First-principles data

Calculations on triclinic Gd4LuSc3O12 (P-1) (site: Gd1) with PBEsol ΔSCF, scaled to measurement yield an estimated energy of Ce³⁺'s lowest 4f-5d absorption of 2.32 eV.
Calculations on monoclinic La9Gd3OCl34 (Pm) with r2SCAN+U ΔSCF, scaled to measurement yield an estimated energy of Ce³⁺'s lowest 4f-5d absorption of 3.59 eV.
Calculations on orthorhombic Lu(SeO3)Cl (Pnma) with r2SCAN+U ΔSCF, scaled to measurement yield an estimated energy of Ce³⁺'s lowest 4f-5d absorption of 3.65 eV.
Calculations on Sr5B4TeO14 (P4/mnc) with r2SCAN+U ΔSCF, scaled to measurement yield an estimated energy of Ce³⁺'s lowest 4f-5d absorption of 3.18 eV.
Calculations on triclinic Li3SrAlO4 (P-1) with PBEsol ΔSCF, scaled to measurement yield an estimated energy of Ce³⁺'s lowest 4f-5d absorption of 2.84 eV.
With r2SCAN+U ΔSCF, scaled to measurement, we obtain for monoclinic Li2Sr3Al2ON4 (P21/c) an estimated energy of Ce³⁺'s lowest 4f-5d absorption of 2.07 eV.
Calculations on monoclinic Li4Sr2YAlSiN6 (Cm) with r2SCAN+U ΔSCF, scaled to measurement yield an estimated energy of Ce³⁺'s lowest 4f-5d absorption of 1.78 eV.